Computed values

r²SCAN run on orthorhombic La4Au2N in #64 finished: average La Bader charge = 1.43 e, average Au Bader charge = -1.94 e, average N Bader charge = -1.82 e
r2SCAN with spin–orbit coupling run on triclinic BaAg2GeSe3S in #1, CB electrons (remark: The undoped crystal's own electrons and holes change the coefficient by 10 μV/K or more up to 10¹⁹ per cm³ at 900 K, and the second set's often at heavier doping and lower temperature too. Those values hang on the gap, and on giving electrons and holes the same relaxation time. r2SCAN usually makes a gap too narrow. HSE06 gives these bands a gap of 1.13 eV) finished: highest power factor normalised by the relaxation time at 300 K = 5.4 ×10¹⁰ W/(m K² s), highest power factor normalised by the relaxation time at 600 K = 15 ×10¹⁰ W/(m K² s), highest power factor normalised by the relaxation time at 900 K = 25 ×10¹⁰ W/(m K² s)
r²SCAN run on Cu2O in Pn-3m, +1.5% uniaxial strain along [111] (remark: without LO-TO splitting) finished: maximum zone-center phonon frequency (no LO-TO splitting) = 650 cm⁻¹ [observed: unstrained Cu2O (cuprite, Pn-3m): highest zone-centre phonon = 605 cm⁻¹ (single crystal, infrared reflectance with Kramers-Kronig transformation)]
HISS run on YbLu3Co8 in P-4m2 (remark: doubtful: it includes the strain energy of another functional's geometry) finished: mixing energy relative to YbCo2 and LuCo2 in the Fd-3m structure = 3.799 meV atom⁻¹
LDA run on orthorhombic RuAgCu2 in #25 finished: DOS within ~0.2 eV of E_F = 0.547 states/eV per atom, average band velocity magnitude at E_F = 4.250 10⁵ m/s, free-carrier plasma energy averaged over all directions = 5.169 eV, ρ_0λ averaged over transport directions = 10.32 10⁻¹⁶ Ω m²
r²SCAN run on monoclinic RuSbS in #14 finished: electron polaron coupling constant α = 0.463, polaronic binding energy of a conduction electron = 15 meV, e⁻ polaron eff. mass = 1.7 m₀, Frohlich coupling strength for holes = 0.295, hole polaron binding energy = 9.9 meV, polaronic hole mass = 0.69 m₀
r²SCAN run on monoclinic SrIrIn3 in #11 finished: CIELAB lightness = 79, redness (a*) = -1, CIELAB yellow-blue coordinate b* = 6, CIELAB chroma = 6
r²SCAN run on Sr2ZnAsN in P21/m, at 600 K finished: 50% quantile of the κ_L-weighted phonon frequency distribution = 54 cm⁻¹, 90% quantile of the κ_L-weighted phonon frequency distribution = 125 cm⁻¹